DFT results

Task: estimate the Boltzmann equation in PET-MAD, on a structure that the potential relaxed and DFT didn't result for ZnSiN2 in No. 122 (temperature: 300, grain: 20).
Answer: direction-averaged lattice thermal conductivity at room temperature from the phonon BTE with a machine-learning interatomic potential 52.01 W/m·K, largest principal value of the lattice thermal conductivity tensor at room temperature (machine learning interatomic potential, phonon BTE) 52.69 W/m·K, min. principal κL (300 K, BTE, MLIP) 51.67 W/m·K, ratio of maximum to minimum directional lattice thermal conductivity at room temperature from the Boltzmann transport equation with a machine learning interatomic potential 1.02, direction-averaged LTC in the isotopically pure limit at room temperature (MLP-based phonon BTE) 54.76 W/m·K and average phonon broadening relative to mode frequency at room temperature from the BTE with a machine-learning force field 0.7 %

Task: estimate the LDA result for InGaZnO4 in No. 160.
Answer: formation energy per atom -1.94 eV atom⁻¹

Q: What does r2SCAN give for CsAs2F7 in No. 42?
A: The density is 3.72 g cm⁻³, the formation energy with respect to competing phases is 19 meV per atom and the energy of cohesion is 3.71 eV atom⁻¹.

Q: What does PBE give for a neutral Li interstitial in GeSi7 in Amm2 (32-atom cell, Si-rich) (remark: doubtful: it includes the strain energy of another functional's geometry)?
A: The E_form is 0.29 eV.

Task: estimate the r2SCAN result for SmTiTaO6 in No. 33.
Answer: static k value 46.4
In experiments on SmTiTaO6 (alloy, Pnma), the static permittivity is 41.8 (97% dense, microwave post resonator).

Q: What does PBEsol give for the neutral Li vacancy (V_Li) in LiNO3 in No. 167 (40-atom cell)?
A: The calculated largest Eg near the Fermi energy is 3.041 eV and the calculated gap between the highest occupied and lowest unoccupied levels is 0.000 eV.

Q: What does r2SCAN give for NaMoN2 in P63/mmc?
A: The formation energy per atom is -0.48 eV atom⁻¹.

Task: estimate the r2SCAN result for ScTaB4 in No. 191.
Answer: density 7.89 g cm⁻³, energy of cohesion 7.06 eV atom⁻¹ and density of states at the Fermi level 0.13 per eV per atom